Fe3Co14Ni6B6 in R-3m, No. 166 by DFT (r2SCAN) => net magnetic moment μ 1.1 μ_B/atom
MnZn6In16PbSn8Sb32 in P-42m, No. 111 by r²SCAN+rVV10 (remark: the magnetic order is undecided) => net magnetic moment μ 0.1 μ_B/atom
Sc3GaN in Cmcm, No. 63 by DFT (r2SCAN) => net magnetic moment μ 0.0 μ_B/atom
In2MoN4 in Fd-3m, No. 227 by r²SCAN+rVV10 => net magnetic moment μ 0.0 μ_B/atom
molybdic anhydride (MoO3) in R3c, No. 161 by DFT (r2SCAN) => net magnetic moment μ 0.0 μ_B/atom
Li2Al2CrSbO8 in Cm, No. 8 by r²SCAN+U => net magnetic moment μ 0.0 μ_B/atom
L12 Mn3Ge in Pm-3m, -2.4% uniaxial strain along [001] by r²SCAN+SOC => net magnetic moment μ 2.3 μ_B/atom; vs experiment: unstrained Mn3Ge (D0_22, I4/mmm): saturation moment per atom 0.23 μB (298 K, composition Mn3.4Ge)
NaFeNbS3 in P21/m, No. 11 by DFT (r2SCAN) => net magnetic moment μ 0.0 μ_B/atom
Na5Sr6Mg7 in P-3m1 by DFT (r2SCAN) => net magnetic moment μ 0.0 μ_B/atom
CrAm2O4 in I4/mmm, No. 139 by r²SCAN+U => net magnetic moment μ 0.0 μ_B/atom
VNi4Pt3 in I4/mmm by DFT (r2SCAN) => net magnetic moment μ 0.0 μ_B/atom
InGaTe in I41md, No. 109 by DFT (r2SCAN) => net magnetic moment μ 0.0 μ_B/atom
GdSn3 in P4/mmm, -0.5% uniaxial strain along [110] by PBEsol+U+SOC => net magnetic moment μ 0.0 μ_B/atom
SnGe2O6 in C2/c, No. 15 by DFT (r2SCAN) => net magnetic moment μ 0.0 μ_B/atom
LaHgTc2O8 in P-3m1, No. 164 by r²SCAN+rVV10 => net magnetic moment μ 0.1 μ_B/atom
wadeite-type K2HfSi3O9 by DFT (r2SCAN) => net magnetic moment μ 0.0 μ_B/atom
Mn4AuGaN2 in P-6m2 by DFT (r2SCAN) => net magnetic moment μ 0.0 μ_B/atom
Ti2MnNiGe2 in P21/m, No. 11 by r²SCAN+rVV10 => net magnetic moment μ 0.0 μ_B/atom
C15 GdFe2 in Fd-3m, No. 227 by DFT (r2SCAN) => net magnetic moment μ 1.1 μ_B/atom; vs experiment: net moment 1.31 μB/atom (at 5 K, by SQUID magnetometry, on a polycrystal)
Ba6Au2In in Immm, No. 71 by DFT (r2SCAN) => net magnetic moment μ 0.0 μ_B/atom
PuGe3 in Pm-3m, No. 221 by DFT (r2SCAN) => net magnetic moment μ 0.0 μ_B/atom
Ti2MnFe in P4/mmm, No. 123, P4/mmm order with 33% unlike pairs by DFT-LDA => net magnetic moment μ 0.1 μ_B/atom
FeGa in Cmcm by DFT (PBEsol) (remark: not the ground state) => net magnetic moment μ 0.9 μ_B/atom
TiMnCoGa in F-43m, No. 216 by AM05 => net magnetic moment μ 0.2 μ_B/atom